[r2SCAN shifted to the HSE06 gap] pyrite-type MgSe2: static refractive index n(0) = 2.50, electronic dielectric constant = 6.25, refractive index at a wavelength of 589 nm = 2.68, constringence = 9.9, absorption threshold for vertical transitions at α = 1 μm⁻¹ = 3.06 eV, theoretical offset of the absorption onset above the band gap = 0.42 eV
[r2SCAN+SOC] PdS2Se4V2 (space group #12) (remark: doubtful: it includes the strain energy of another functional's geometry): formation energy = -0.67 eV per atom
[r2SCAN+rVV10] AgAu2Br6Na (space group #1): mean atoms-in-molecules (AIM) charge on Na = 0.88 e, mean atoms-in-molecules (AIM) charge on Ag = 0.52 e, mean atoms-in-molecules (AIM) charge on Au = 0.39 e, mean atoms-in-molecules (AIM) charge on Br = -0.36 e
[BEEF-vdW] CSi4 (space group #44), Ga incorporated on the Si sublattice (site 2 of 5), 1 in every 40 substituted (remark: doubtful: it includes the strain energy of another functional's geometry): ΔE_sub = 0.67 eV
[r2SCAN+U] Ag3Br7Pu (space group #8): magnetization M = 0.00 μ_B/atom
[r2SCAN+rVV10] In2LiNaTe4 (space group #82): sodium electric field gradient (Vzz) = 0.37 ×10²¹ V/m², η of the EFG at Na = 0.00, Na quadrupolar coupling magnitude = 0.940 MHz, Na NQR frequency ν_NQR (highest line) = 0.470 MHz, lithium electric field gradient (Vzz) = 0.069 ×10²¹ V/m², η of the EFG at Li = 0.00
[HSEsol] CrPTi (space group #189), (0001)-plane biaxial strain: +1.6%: volume = 12.4 Å³/atom [measured: unstrained CrPTi (P-62m): volume 12.96 Å³/atom (diffraction)]
[r2SCAN+rVV10] Ba4NaOP3 (space group #140): conduction-band density-of-states effective mass = 1.4 mₑ, effective density of states in the conduction band at 300 K = 4.3e+19 cm⁻³, gap to the next-higher conduction band = 0.50 eV, hole effective mass mp* = 1.7 mₑ, hole DOS mass mdh = 1.9 mₑ, effective density of states at the valence band edge at 300 K = 6.6e+19 cm⁻³
[DFT-PBEsol] Co4Pd3Pt2 (space group #12): crystal density = 13.35 g/cm^3, average nearest-neighbour interatomic distance = 2.539 Å, cell length a = 11.20 Å, cell length b = 3.712 Å, unit-cell parameter c = 5.969 Å, lattice angle β of the conventional cell = 108.7 °
[DFT-PBEsol] CaGa3Ge (space group #8) (remark: without LO-TO splitting): highest-frequency Γ mode without LO–TO splitting = 237 1/cm
[HSE06 + SOC] reidite (ZrSiO4) (space group I41/a), holes: peak thermoelectric power factor per relaxation time at 300 K = 21 ×10¹⁰ W/(m K² s), peak thermoelectric power factor per relaxation time at 600 K = 43 ×10¹⁰ W/(m K² s), peak thermoelectric power factor per relaxation time at 900 K = 52 ×10¹⁰ W/(m K² s)
[DFT-r2SCAN] AsBePSi (space group #9): energy above the convex hull = 4 meV per atom, E_coh = 4.05 eV per atom, crystal density = 3.34 g/cm^3
[DFT-r2SCAN] GeNi7Pt4 (space group #8): total spin moment (SOC included) = 5.53 μB per formula unit
[r2SCAN+rVV10] CuInSe2(101) [I-42d] on a CuInS2(101) [I-42d] substrate, coincidence cell 2: reversible work per unit area to separate the interface into two free surfaces = 1.35 J/m², minimum film–substrate interatomic distance = 2.24 Å, interface dipole barrier = -0.17 eV
[r2SCAN + SOC] C22H17As (space group #4): valence-band spin splitting = 0.00 meV, energy separation of the spin-split conduction bands = 0.00 meV
[DFT-r2SCAN] Ta4Nb3V (space group P4/mmm): log-log slope of magnetic moment versus volume = 3.75, bulk modulus = 181 GPa
[DFT-r2SCAN] Au2CuPd2 (space group #12): Pd-4d N(EF) per eV per Pd atom = 0.38, Cu-3d N(EF) per eV per Cu atom = 0.096, Au-5d N(EF) per eV per Au atom = 0.089
[DFT-PBEsol] C4MoReW2 (space group #38): crystal density = 14.31 g/cm^3, decomposition energy ΔEd (compound minus competing phases) = 6 meV per atom, DOS at the Fermi level = 0.19 per eV per atom
[DFT-r2SCAN] BaCuZnGa2 (space group I-4m2): lightness in the CIE L*a*b* color space = 77, a* = 5, CIE 1976 b* coordinate = 0.00, C*ab = 5
[N12] chalcopyrite As2CdSn (space group #122), W incorporated on the Cd sublattice, 1 in every 8 substituted (remark: doubtful: it includes the strain energy of another functional's geometry): ΔE_sub = 2.79 eV
[r2SCAN with HSE06 band edges] TiSi2 in contact with 4H-SiC(000-1) (remark: this method failed its lab check): ΦBn = 1.65 eV, ΦBp = 1.48 eV
[DFT-r2SCAN] Au2Pd9Pt (space group #123): saturation magnetic polarisation Js = 0.18 T, degree of spin polarisation at the Fermi energy = -48 %
[r2SCAN+rVV10] C8H6AgNO2 (space group #14): silver electric field gradient (Vzz) = -22.1 ×10²¹ V/m², η of the EFG at Ag = 0.11, nitrogen electric field gradient (Vzz) = -5.55 ×10²¹ V/m², η of the EFG at N = 0.09, N quadrupolar coupling magnitude = 2.74 MHz, N NQR frequency ν_NQR (highest line) = 2.12 MHz
[r2SCAN with HSE06 band edges] Ca4NiO6 (space group R-3c), interstitial Ni, in equilibrium with the phases into which the crystal would decompose (remark: further charges may be stable): defect formation energy ΔHD,q (q = +1, EF = EV) = 2.35 eV, defect formation energy ΔHD,q (q = 0, EF = EV) = 4.83 eV
[DFT-r2SCAN] BaO8P2Pd (space group #148): phonon free energy at 50 K = 87 meV per atom, phonon free energy at 100 K = 86 meV per atom, phonon free energy at 200 K = 77 meV per atom, phonon free energy at 298 K = 62 meV per atom, phonon free energy at 600 K = -15 meV per atom, phonon free energy at 1000 K = -170 meV per atom
[DFT-HSE06] CaGe4O12Y2 (space group #67): theoretical smallest valence-to-conduction band separation at the same k-point = 5.23 eV, theoretical band gap including spin-orbit coupling = 5.24 eV
[r2SCAN+rVV10] ordered Cd0.8Zn0.2S (space group #82): volume = 23.8 Å³/atom
[r2SCAN+rVV10] TeO2(100) [P41212] on an AlF3(01-12) [R-3c] substrate: work per unit area to separate the interface into two free surfaces = 0.41 J/m², shortest distance across the interface = 1.84 Å, potential step due to the interface dipole = -1.83 eV
[DFT-r2SCAN] Rh3IrPt12 (space group P4/mmm): minimum Ir–Pt interatomic distance = 2.76 Å, dNN(Pt–Pt) = 2.76 Å, minimum Rh–Pt interatomic distance = 2.76 Å
[HSE06 + SOC] Ba3Cu2O5S2Sc2 (space group #139), electrons: peak τ-scaled power factor σS²/τ at 300 K under the constraint abs(S) ≥ 100 μV K⁻¹ = 3.2 ×10¹⁰ W/(m K² s), peak τ-scaled power factor σS²/τ at 600 K under the constraint abs(S) ≥ 100 μV K⁻¹ = 7.2 ×10¹⁰ W/(m K² s)
[PBEsol+DMFT] C4H14Cl2CoN2O6 (space group #14): theoretical electronic band gap = 3.38 eV
[DFT-r2SCAN] PdPt2 (space group #139): Drude plasma frequency = 7.54 eV, root-mean-square Fermi velocity = 4.58 ×10⁵ m/s, resistivity–mean free path product (ρλ) = 4.80 ×10⁻¹⁶ Ω m², smallest intraband plasma frequency = 7.41 eV, ωp,max = 7.61 eV, ρλ product along the best axis = 4.71 ×10⁻¹⁶ Ω m²